compound & space group & case & functional & remark & result & expt. \\
\hline
C2SnTi3 MAX phase & - & - & r2SCAN & - & bulk modulus K 170 GPa & - \\
LaPdGa & P-6m2 & - & AM05 & - & electronic DOS in a window of about ±0.2 eV centered on the Fermi energy 0.797 states/eV per atom; Fermi velocity averaged over the Fermi surface 4.345 10⁵ m/s & - \\
O9Se2V2 & P21/c, #14 & vanadium monovacancy, site multiplicity 4, Wyckoff letter e, coordinates 0.39 0.13 0.63 & r²SCAN+rVV10 with HSE06 band edges & - & zero-phonon line (ZPL) for electron capture at q = +2 1.85 eV; classical ΔEb for nonradiative electron capture at charge +2 0.02 eV & - \\
CoFe3P4 & Pm, #6 & - & r2SCAN & - & Fe 3d projected DOS at the Fermi level (states/eV per Fe atom) 0.29; Co 3d projected DOS at the Fermi level (states/eV per Co atom) 0.29; P 3p projected DOS at the Fermi level (states/eV per P atom) 0.064 & - \\
Au2Bi2NaRb3 & Pm, #6 & - & r²SCAN+rVV10 & - & convex hull distance ΔE_hull 24 meV/atom; E_coh 2.49 eV per atom; crystallographic density Dx 6.43 g cm⁻³; ΔEf with SOC -0.422 eV per atom & - \\
A15 Mo3Ga & Pm-3n & - & PBE & - & E_form -0.16 eV per atom & formation enthalpy -66.4 kJ/mol, or -0.172 eV/atom (powder, high-temperature direct synthesis calorimetry) \\
LaMg2Ga6 & Immm & - & r2SCAN & - & average interband dielectric loss factor ε″ over the 800–2500 nm band 32 & - \\
Co3Fe8O16Zn & P-4m2, #115 & - & r²SCAN+U & - & net magnetization 1.11 Bohr magnetons per atom & - \\
AlO6Y3 & P21/c, #14 & - & r2SCAN & - & volume 12.1 Å³ per atom & - \\
Ca3Cu4Mg7 & C2/m, #12 & - & r2SCAN & - & number of electrons in occupied 3d states per Cu atom 9.9; centroid of the occupied Cu 3d PDOS (EF = 0) -3.02 eV & - \\
CuAu-ordered InGaP2 & P-4m2 & P vacancy & HSE06 & - & E_ZPL (hole capture, initial charge 0) 1.27 eV; Franck–Condon shift for hole capture at charge 0 0.45 eV; mean phonon energy of the q → q + 1 hole-capture transition with q = 0 20 meV; lower bound on the Huang–Rhys factor S for hole capture in charge state 0 22.3; classical energy barrier for hole capture by multiphonon emission at charge 0 0.36 eV; PL peak position for radiative hole capture by the 0 charge state 0.81 eV & - \\
ordered HgS0.6Se0.4 (100) & C2, #5 & 14.2 Å thick film & PBEsol & - & mean nearest-neighbour (NN) spacing 2.479 Å; slab thickness between the outermost nuclei 13.98 Å; shortest nearest-neighbor distance 2.322 Å & - \\
LaAuGa3 & Cmcm & - & r2SCAN & - & number of electrons in occupied 4s states per Ga atom 1.1; centroid of the occupied Ga 4s PDOS (EF = 0) -6.64 eV; number of electrons in occupied 4p states per Ga atom 2.1; centroid of the occupied Ga 4p PDOS (EF = 0) -3.46 eV & - \\
BaRh2Sn & Pmmn, #59 & - & r2SCAN & - & average Bader volume per Ba atom 28.1 Å^3; average Bader volume per Rh atom 23.4 Å^3; average Bader volume per Sn atom 23.9 Å^3 & - \\
Fe2Mn3O24P6W & P1, #1 & - & r²SCAN+U & - & bulk modulus K 98 GPa & - \\
BiFeO6Pb2 & C2/m, #12 & - & r²SCAN+U & - & number of electrons in occupied 6p states per Bi atom 1.1; normalized first moment of the occupied Bi 6p projected density of states about the VBM -4.83 eV; number of electrons in occupied 3d states per Fe atom 5.6; normalized first moment of the occupied Fe 3d projected density of states about the VBM -5.86 eV; number of electrons in occupied 2p states per O atom 5.0; normalized first moment of the occupied O 2p projected density of states about the VBM -2.44 eV & - \\
AuBa2Si3 & Fddd, #70 & - & r2SCAN & - & DOS at the Fermi level (SOC included) 0.14 per eV per atom & - \\
RhSb2Ti5 & I4/mcm, #140 & - & r2SCAN & - & nearest-neighbour Rh–Rh distance 2.62 Å; nearest-neighbour Ti–Ti distance 2.62 Å; Ti–Rh nearest-neighbor distance 2.67 Å; Ti–Sb nearest-neighbor distance 2.74 Å & - \\
cubic TiCoSb(100)/monoclinic Ga2O3(100) & - & - & r²SCAN+rVV10 with HSE06 band edges & - & VBO (TiCoSb − Ga2O3) 2.91 eV; CBO (TiCoSb − Ga2O3) 0.147 eV & - \\
Ba2CsO10Ta3 & P4/mmm, #123 & Ta-site Ti, Wyckoff 1d, x = 0.5, y = 0.5, z = 0.5, most favourable chemical potentials for this defect & r²SCAN with HSE06 band edges & further charges may be stable & energy of defect formation with the Fermi level at the gap centre 0.53 eV & - \\
Y2MgCu2 & C2/c & - & r2SCAN & - & EFG tensor eigenvalue Vzz for Cu 3.42 ×10²¹ V/m²; quadrupole asymmetry parameter for copper 0.44; magnitude of CQ(Cu) 18.2 MHz; highest pure quadrupole resonance frequency of copper 9.38 MHz & - \\
half-Heusler MgPtSb & - & - & r2SCAN & - & volume 20.8 Å³ per atom & - \\
Bi3LaMg3 & R-3, #148 & electron carriers & HSE06 with spin–orbit coupling & - & thermopower at 900 K for a doping level of 1e+18 cm⁻³ 61 μV K⁻¹; thermopower at 900 K for a doping level of 1e+19 cm⁻³ -136 μV K⁻¹; thermopower at 900 K for a doping level of 1e+20 cm⁻³ -307 μV K⁻¹; thermopower at 900 K for a doping level of 1e+21 cm⁻³ -125 μV K⁻¹ & - \\
Li3LaSb2 & P-3m1 & - & r2SCAN & - & softest optical mode frequency at q = 0 (negative if unstable) 86.39 cm^-1 & - \\
monoclinic ZrO2 & P21/c & Ta on Zr's site, in the growth that favours it most & r²SCAN with HSE06 band edges & further charges may be stable & defect formation energy at the valence band maximum (q = +1) -3.78 eV; defect formation energy at the valence band maximum (q = -1) 5.82 eV & - \\
GeKNaO3 & Pna21, #33 & at 300 kelvin & r2SCAN & - & a-axis lattice thermal conductivity 1.6 W m-1 K-1; lattice thermal conductivity along [010] 1.4 W m-1 K-1; lattice thermal conductivity along the c axis 1.7 W m-1 K-1 & - \\
Mo3RhTa4 & Pmmm, #47 & - & r2SCAN & - & shear modulus G 96.8 GPa; elastic modulus (E) 257 GPa; Poisson's ratio (μ) 0.33; crystallographic density Dx 14.1 g cm⁻³; bulk modulus of elasticity 245 GPa; universal elastic anisotropy (AU) 0.30 & - \\
Ag3AuSe2 & I4132, #214 & Se monovacancy, at the allowed chemical potentials that minimize its formation energy & r²SCAN with HSE06 band edges & further charges may be stable & defect formation energy at the valence band maximum (q = 0) 1.23 eV & - \\
BaGaLaO4 & P212121, #19 & - & r2SCAN & - & average on-site IFC (Ba) 99 N/m; average on-site IFC (La) 186 N/m; average on-site IFC (Ga) 374 N/m; average on-site IFC (O) 159 N/m & - \\
pyrochlore Lu2O7Ru2 (100) & - & outermost layer half a plane of Lu2Ru2, subsurface O & r2SCAN & - & surface relaxation Δz of the outer Lu atoms (relative to the slab center, outward positive) -0.48 Å; surface relaxation Δz of the outer Ru atoms (relative to the slab center, outward positive) -0.90 Å & - \\
As3CuGe2 (001) & Cc, #9 & outermost layer CuGe2, subsurface 3 As & r2SCAN & - & work function φ 4.59 eV & - \\
trigonal CaMg2As2(0001)/rhombohedral CdCl2(0001) & - & - & r²SCAN+rVV10 with HSE06 band edges & - & VBO (CaMg2As2 − CdCl2) 4.60 eV; CBO (CaMg2As2 − CdCl2) 1.58 eV & - \\